DFT results

formula  space group  method  remark  formation enthalpy [eV per atom]  lab value
Fe2RhPt  P4/mmm  r²SCAN  -  -0.28  -
Ag5Ga3  P-4m2  r²SCAN  -  0.04  -
Y3US6  P21/m  r²SCAN  -  -2.29  -
MgSnO3  C2/m  SCAN+rVV10  doubtful: it includes the strain energy of another functional's geometry  -2.33  -
LaBN2  R-3m  vdW-DF-C09  -  -1.49  -
Nb3Mo2Ru  P-3m1  r²SCAN  -  -0.24  -
wurtzstannite Cu2ZnSnS4  -  PBEsol  -  -0.48  Cu2ZnSnS4 (I-4): formation enthalpy -468 kJ/mol (at 298 K, by reaction calorimetry from simple sulphides)
Pt3S4Se2  C2/m  rev-vdW-DF2  -  -0.47  -
HfCo6Ge6  P6/mmm  PET-OMat-S (machine-learned potential)  -  -0.31  -
Nb4Co3PtSi8  I-42m  r²SCAN  -  -0.51  -
RbAgPuCl6  P-31c  r²SCAN+U  -  -1.80  -
Zr2PdN  R3m  r²SCAN  -  -1.17  -